Calculated properties

In$_3$Ga$_4$AlP$_8$ (space group No. 6), +6.75% shear strain between [100] and [010] | r²SCAN | computed VBM–CBM gap 1.29 eV
Sr2Ag2PSb (space group P-6m2), +1.5% biaxial strain in the (10-10) plane | PBEsol | cell parameter along the c axis 8.480 Å | crystallographic density D$_x$ 5.877 g/cm³ | average nearest-neighbor distance 2.842 Å | minimum first-shell distance around Sr 3.276 Å | longest center-to-vertex distance in the Sr coordination polyhedron 3.478 Å | lattice strain perpendicular to the (10-10) planes -0.949 %
IrSiS (space group No. 14), at 600 K | r²SCAN | phonon thermal conductivity (κ$_{ph}$) 14 W m-1 K-1 | lattice thermal conductivity κ$_l$ in the absence of isotopic disorder 14 W m-1 K-1 | lattice thermal conductivity at a grain size of 100 nm 7.2 W m-1 K-1 | phonon thermal diffusivity 5.6 mm²/s | constant-volume volumetric heat capacity ρc_v 2.48 MJ/(m³ K) | heat-capacity-weighted relative anharmonic linewidth (% of phonon frequency) 0.91
Re$_7$Ir (space group No. 51) | r²SCAN | crystallographic density D$_x$ 21.27 g/cm³ | formation energy ΔE$_{cp}$ relative to the most competing phases 11 meV/atom | E$_{coh}$ 7.60 eV per atom | N(E$_F$) 0.70 per eV per atom
CsHoCdTe$_3$ (space group No. 63), holmium vacancy (V$_\text{Ho}$) | r2SCAN+rVV10 with HSE06 band edges (remark: further charges may be stable) | zero-phonon energy for electron capture at a centre of charge -2 1.07 eV | Franck–Condon relaxation energy on electron trapping by the -2 charge state 0.31 eV | average phonon energy ⟨ħω⟩ for electron trapping at a defect of charge -2 13 meV | lower bound on the HR factor for electron capture at charge -2 24.5 | classical barrier for electron capture by multiphonon emission at a center of charge -2 0.45 eV | emission maximum assuming radiative electron capture by a center of charge -2 0.75 eV
Li$_2$SrGeS$_4$ (space group No. 121), fluorine-on-sulfur substitution (F$_\text{S}$) | r2SCAN with HSE06 band edges | trap level E$_t$ − E$_v$ (-1/+1) 2.04 eV | trap depth E$_c$ − E$_t$ (-1/+1) 1.21 eV
Rb$_2$HgGa$_2$Cl$_6$ (space group No. 2) | r2SCAN+rVV10 | rubidium 4p occupation number per atom 6.0 | barycentre of the filled part of the Rb 4p band referenced to the valence band edge E$_v$ -10.02 eV | mercury 5d occupation number per atom 10 | barycentre of the filled part of the Hg 5d band referenced to the valence band edge E$_v$ -4.19 eV | gallium 4s occupation number per atom 1.0 | barycentre of the filled part of the Ga 4s band referenced to the valence band edge E$_v$ -6.69 eV
Li$_3$SbO$_4$ (space group No. 13), at 300 K | r²SCAN | phonon thermal conductivity in the a direction inside one 100 nm grain 2.9 W m-1 K-1 | phonon thermal conductivity in the b direction inside one 100 nm grain 2.8 W m-1 K-1 | lattice contribution to the thermal conductivity along c within one grain of size 100 nm 3.9 W m-1 K-1
Cs$_2$MgS$_2$ (space group No. 72) | r2SCAN+rVV10 | size of the Mg NMR quadrupolar coupling C$_Q$ 4.20 MHz | highest nuclear quadrupole resonance frequency of magnesium 1.26 MHz | principal EFG component V$_{zz}$ at the S site -1.62 ×10²¹ V/m² | asymmetry parameter of the electric field gradient at S 0.34 | size of the S NMR quadrupolar coupling C$_Q$ 2.72 MHz | highest nuclear quadrupole resonance frequency of sulfur 1.39 MHz
orthorhombic Zn$_2$SnO$_4$ (010) [spinel (110)] with a bcc Cr (100) overlayer | r2SCAN+rVV10 with HSE06 band edges (remark: this method failed a lab check: a barrier's change between two metals on one substrate) | barrier height Φ$_{Bn}$ -0.14 eV | barrier height Φ$_{Bp}$ 2.96 eV
orthorhombic BiAl2SbO8 (space group Cmmm, #65), at 300 K | r²SCAN | cutoff frequency for 50% of the phonon heat transport in 100 nm grains 132 1/cm | cutoff frequency for 90% of the phonon heat transport in 100 nm grains 316 1/cm
wurtzite LiBr (space group P63mc), (10-10) surface, 7.2 Å film | r2SCAN+rVV10 | surface ionization potential (IP) 7.49 eV
Sr$_2$ScNbO$_6$ (space group No. 124) | PBEsol | computed VBM–CBM gap 2.69 eV
LaAg$_2$In$_2$ (space group No. 139) | r²SCAN | lanthanum 5d occupation number per atom 2.0 | occupied La 5d band center relative to the Fermi level -1.67 eV | lanthanum 4f occupation number per atom 0.1 | occupied La 4f band center relative to the Fermi level -1.24 eV | silver 4d occupation number per atom 9.7 | occupied Ag 4d band center relative to the Fermi level -4.92 eV
MnN (space group No. 31) | PBEsol | formation enthalpy -0.31 eV per atom
2L-VOBr$_2$ | r2SCAN+rVV10 | work of separation 0.242 J/m^2 | interlayer shear force constant per unit area 20.9 GPa/nm | interlayer distance between facing atomic planes 2.814 Å
Pt (111) on an InTaO$_4$ (−111) substrate | r2SCAN+rVV10 (remark: this method failed a lab check: a work of adhesion's change between two substrates) | work of separation 1.32 J/m^2 | effective work of adhesion min(W$_{sep}$, 2γ_metal) 1.32 J/m^2 | contact angle θ 112 °
Cu (111) on a TaN-terminated ε-TaN-structured TaN (11−21) substrate | r2SCAN+rVV10 | work of separation 2.62 J/m^2 | effective work of adhesion min(W$_{sep}$, 2γ_metal) 2.62 J/m^2 | contact angle θ 65.5 ° | interfacial spacing d 1.99 Å
γ-GaSe (space group R3m), holes | HSE06+SOC | thermoelectric power at 900 K and a carrier density of 1e+18 cm⁻³ 576 uV/K | thermoelectric power at 900 K and a carrier density of 1e+19 cm⁻³ 378 uV/K | thermoelectric power at 900 K and a carrier density of 1e+20 cm⁻³ 191 uV/K | thermoelectric power at 900 K and a carrier density of 1e+21 cm⁻³ 58 uV/K
C$_{18}$H$_{20}$N$_2$NiO$_4$ (space group No. 2) | r2SCAN+rVV10 | size of the Ni NMR quadrupolar coupling C$_Q$ 78.8 MHz | highest nuclear quadrupole resonance frequency of nickel 40.0 MHz
skippenite (Bi$_2$TeSe$_2$) (space group No. 166) | r2SCAN+rVV10 | computed VBM–CBM gap 0.99 eV; vs expt.: Bi2TeSe2 (alloy, R-3m): band gap 0.25 eV (ARPES at 10-80 K)
HfZrVS$_6$ (space group No. 8), nanosheet, 1 layer | r2SCAN+D3(BJ) | energy of cleavage 0.36 J/m^2
Mg$_2$Zn$_3$S$_4$Se (space group No. 119) | PBEsol | c$_{33}$ 90.85 GPa | c$_{44}$ 26.01 GPa | ν (Hill average) 0.347 | longitudinal sound velocity v$_l$ (polycrystalline) 5.237 km s⁻¹ | transverse acoustic velocity v$_T$ in polycrystalline form 2.537 km s⁻¹ | θ$_D$ from elastic constants 307.1 K
rhombohedral SnS2 (space group R-3m), Sm substitutional on Sn, site 6c at 0 0 0.44 | HSE06 (remark: 4f levels left out) | trap level E$_t$ − E$_v$ (0/+1) 0.05 eV | donor ionization energy (0/+1) 2.22 eV | acceptor ionization energy (-1/0) 0.50 eV | trap depth E$_c$ − E$_t$ (-1/0) 1.77 eV
VPd (space group No. 51) | PBEsol | mean density of states in a window of roughly ±0.2 eV centred on E$_F$ 1.220 states/eV per atom | mean Fermi speed 2.741 10⁵ m/s
Zn(OH)2 (space group P212121) | r²SCAN | B/G ratio 2.67 | speed of longitudinal sound waves 4.65 km s⁻¹ | transverse acoustic velocity 2.33 km s⁻¹ | Debye sound velocity v$_D$ 2.61 km s⁻¹ | Debye temp. 355 K | κ$_L$,min 1.1 W m-1 K-1
ScMoGe (space group No. 62) | r²SCAN | partial DOS of Sc 3d states at E$_F$ per eV and Sc atom 0.50 | partial DOS of Mo 4d states at E$_F$ per eV and Mo atom 0.66 | partial DOS of Ge 4s states at E$_F$ per eV and Ge atom 0.007 | partial DOS of Ge 4p states at E$_F$ per eV and Ge atom 0.10
WO(P$_2$O$_7$) (space group No. 62) | r2SCAN shifted to the HSE06 gap | long-wavelength refractive index 1.78 | optical permittivity ε$_{opt}$ 3.16 | n at 589 nm 1.82 | birefringence Δn at long wavelengths 0.040 | Δn(589 nm) 0.067 | ν$_d$ 22
EuPSe$_3$ (space group No. 14) | HSE06 | computed minimum direct energy gap 2.15 eV
half-Heusler TaCoSn(311) slab (space group No. 216), outermost layer a half-occupied layer of Sn, subsurface Ta | r²SCAN | work function 4.37 eV
ordered Mn$_2$Ga$_{0.5}$Al$_{0.5}$ (space group No. 65), -2.4% biaxial strain in the (001) plane | HSE06 | cell volume per atom 10.9 Å3/atom
Y$_6$RhSe$_5$ (space group No. 12) | HSE06 | computed VBM–CBM gap 0.00 eV